Within MACE-MPA-0+D3(BJ) (machine-learned potential), rhombohedral bismuthyl fluoride in R$\bar{3}$m, #166 is found to have a min. optical phonon freq. at Γ (imag. as negative) of 51.60 cm⁻¹. 2H-tungsten(IV) sulfide (-1.5% uniaxial strain parallel to [1$\bar{1}$00]) was studied in r2SCAN+D3(BJ), where its min. optical phonon freq. at Γ (imag. as negative) equals 25.91 cm⁻¹, its orientation-averaged phonon thermal conductivity at room temperature equals 133.9 W/(m K), its in-plane (⊥ c) lattice thermal conductivity at room temperature equals 199.2 W/(m K), its lattice thermal conductivity parallel to c (300 K) equals 3.398 W/(m K) and its average lattice thermal conductivity of the isotopically pure crystal at room temperature equals 183.5 W/(m K). Experimentally, unstrained WS2 (P63/mmc) has a thermal conductivity of 53 W/(m K) (bilayer), a thermal conductivity of 124 W/(m K) (in the basal plane, 295 K) and a thermal conductivity of 2.9 W/(m K) (along c, 295 K, frequency-domain thermoreflectance). Sr2CN2O in R-3m was studied in MACE-MPA-0 (machine-learned potential), where its min. optical phonon freq. at Γ (imag. as negative) equals 57.98 cm⁻¹. orthorhombic Al$_6$P$_5$As in Pmm2, #25 was studied in GFN1-xTB (tight binding), where its min. optical phonon freq. at Γ (imag. as negative) equals 68.96 cm⁻¹. Within PET-MAD-S 1.6 (machine-learned potential), tetragonal CaPtN in P4/mmm, #123 is found to have a min. optical phonon freq. at Γ (imag. as negative) of 140.1 cm⁻¹. Within MACE-MPA-0 (machine-learned potential), monoclinic Mg$_6$Hf$_2$ZrIn$_3$ in C2/m, #12 (pressure: 6 GPa) is found to have a min. optical phonon freq. at Γ (imag. as negative) of 74.63 cm⁻¹. tetragonal HgBe$_4$S$_5$ in I$\bar{4}$m2, #119 (-2% uniaxial strain parallel to [110]) was studied in r2SCAN, where its min. optical phonon freq. at Γ (imag. as negative) equals 23.73 cm⁻¹, its mean clamped-ion dielectric constant equals 5.686 and its static refractive index n(0) averaged over directions equals 2.385. Within PET-OMat-S (machine-learned potential), Ti3CuRh2 in P4/mmm is found to have a min. optical phonon freq. at Γ (imag. as negative) of 85.48 cm⁻¹. Ag2ZnSiS4 in I-42m was studied in r2SCAN+D3(BJ)-ATM, where its min. optical phonon freq. at Γ (imag. as negative) equals 47.19 cm⁻¹, its mean clamped-ion dielectric constant equals 5.915 and its static refractive index n(0) averaged over directions equals 2.432. Within Tersoff (force field), tetragonal ordered Si$_{0.125}$Ge$_{0.875}$ in P$\bar{4}$m2, #115 (-3% uniaxial strain parallel to [110]) is found to have a min. optical phonon freq. at Γ (imag. as negative) of 99.30 cm⁻¹. Within r2SCAN, orthorhombic MnCo$_3$Te$_2$Se$_2$ in Cmm2, #35 (remark: doubtful) is found to have a min. optical phonon freq. at Γ (imag. as negative) of -70.91 cm⁻¹. Within r2SCAN, ScCuOS in P4/nmm (remark: doubtful: the pseudopotential, basis or grid may have caused an error) is found to have a min. optical phonon freq. at Γ (imag. as negative) of -38.27 cm⁻¹. monoclinic Ir$_2$SbAsSe$_2$ in P2$_1$, #4 (-1.5% uniaxial strain parallel to [001]) was studied in r2SCAN, where its min. optical phonon freq. at Γ (imag. as negative) equals 109.1 cm⁻¹, its mean clamped-ion dielectric constant equals 15.68 and its static refractive index n(0) averaged over directions equals 3.960. Within r2SCAN, tetragonal EuMnCoP$_2$ in I$\bar{4}$m2, #119 (remark: doubtful: it relaxed to a cell whose proportions differ from the given one's by over 8%) is found to have a min. optical phonon freq. at Γ (imag. as negative) of 89.49 cm⁻¹. Within r2SCAN, MgHgS2 in P3m1 (+0.75% uniaxial strain along [1-100]) is found to have a min. optical phonon freq. at Γ (imag. as negative) of 21.43 cm⁻¹. trigonal Ti$_4$CSb$_2$P in P$\bar{3}$m1, #164 was studied in HSE06, where its min. optical phonon freq. at Γ (imag. as negative) equals 90.75 cm⁻¹. Within vdW-DF2, PbHgTe2 in Pmn21 (at 1 GPa) is found to have a min. optical phonon freq. at Γ (imag. as negative) of 11.93 cm⁻¹. ZnS in R3m (+1.5% biaxial strain in the (0001) plane) was studied in PET-OMAD-S (machine-learned potential), where its min. optical phonon freq. at Γ (imag. as negative) equals 56.27 cm⁻¹. Within HSE06, tetragonal La$_2$Ni$_4$P$_3$ in I$\bar{4}$m2, #119 is found to have a min. optical phonon freq. at Γ (imag. as negative) of 82.50 cm⁻¹. Within r2SCAN, trigonal Rb$_2$LiAlF$_6$ in P$\bar{3}$m1, #164 (biaxial ε$_∥$ = -3%, (11$\bar{2}$0) plane) is found to have a min. optical phonon freq. at Γ (imag. as negative) of 65.43 cm⁻¹. Within r2SCAN+D3(BJ), rhombohedral Sb$_2$S$_2$Se in R$\bar{3}$m, #166 (pressure: 1.5 GPa) is found to have a min. optical phonon freq. at Γ (imag. as negative) of 57.35 cm⁻¹. tetragonal AgTlS in P4/nmm, #129 was studied in r2SCAN+rVV10, where its min. optical phonon freq. at Γ (imag. as negative) equals 37.03 cm⁻¹. Within PET-OMat-S (machine-learned potential), tetragonal NiIn$_2$ in I4/mcm, #140 is found to have a min. optical phonon freq. at Γ (imag. as negative) of 64.16 cm⁻¹. K2NiF4-type calcium orthosilicate (sheared by +4.5% between the [001] and [100] axes) was studied in MACE-MPA-0 (machine-learned potential), where its min. optical phonon freq. at Γ (imag. as negative) equals 180.5 cm⁻¹.